HSE06 run on LiOsO₂F₂ [P2₁/c, No. 14] finished: computed bandgap energy = 1.96 eV
HSE06 run on KLaReTcO₆ [P2₁/m, No. 11] finished: computed bandgap energy = 1.78 eV
HSE06 run on GeTcO₄ [I4₁md, No. 109] finished: computed bandgap energy = 1.92 eV
r²SCAN+rVV10 run on La₂SbTe [P4/mmm, No. 123] finished: computed bandgap energy = 0.00 eV
HSEsol run on IrAg5 [Cmmm] finished: computed bandgap energy = 0.00 eV
HSE06 run on Cs₂SeBr₂Cl₄ [I4/mmm, No. 139] finished: computed bandgap energy = 2.72 eV
HSE06 run on Ag₂NiCl₄ [Cmmm, No. 65] finished: computed bandgap energy = 3.02 eV
r²SCAN run on Y₃Pd₂Zn [P4/mmm, No. 123] finished: computed bandgap energy = 0.00 eV
r²SCAN+rVV10 run on Sr₂GeSbTe₅ [Cmc2₁, No. 36] finished: computed bandgap energy = 0.00 eV
AM05 run on Ba₂AlAsO₆ [Fm3̄m, No. 225] finished: computed bandgap energy = 0.58 eV
LDA run on LaMgAuAg [R3m] finished: computed bandgap energy = 0.00 eV
HSE06, corrected for spin-orbit coupling run on LiIO3 [P63] finished: computed bandgap energy = 5.35 eV [measured: band gap 4.37 eV (room-temperature experimental gap)]
HSE06 run on UI₂F [R3m, No. 160] finished: computed bandgap energy = 1.88 eV
r²SCAN run on Sr₂Y₂O₅ [P2₁/m, No. 11] finished: computed bandgap energy = 3.96 eV
HSE06 run on CeMnH₄ [Cmcm, No. 63] finished: computed bandgap energy = 2.52 eV
LDA (VWN) run on Rb₂SnSeTe [P2₁/m, No. 11] finished: computed bandgap energy = 0.81 eV
DD-r²SCANH with spin-orbit coupling run on K₂ZnGeSe₄ [I4̄2m, No. 121] finished: computed bandgap energy = 3.08 eV
DD-RSH-CAM run on reidite (ZrSiO4) [I41/a], at 10 GPa finished: computed bandgap energy = 7.71 eV [measured: ZrSiO4 (I41/amd) at ambient pressure: band gap 7.1 eV (estimate from synchrotron-excited luminescence spectra)]
PBEsol run on CaMnFeGe2 [I-4m2], (100) surface, 3.9 Å film finished: computed bandgap energy = 0.00 eV
HSE06 run on C16H18O2 [Fdd2] finished: computed bandgap energy = 4.30 eV
r²SCAN run on Ti₆CuAl₅ [Cmmm, No. 65] finished: computed bandgap energy = 0.00 eV
LDA run on HfTiN [P4/nmm, No. 129] finished: computed bandgap energy = 0.00 eV
r²SCAN run on Ti₂CAs [P6₃/mmc, No. 194] finished: computed bandgap energy = 0.00 eV
HSE06 run on In₂Ti₂O₇ [C2/m, No. 12] finished: computed bandgap energy = 4.86 eV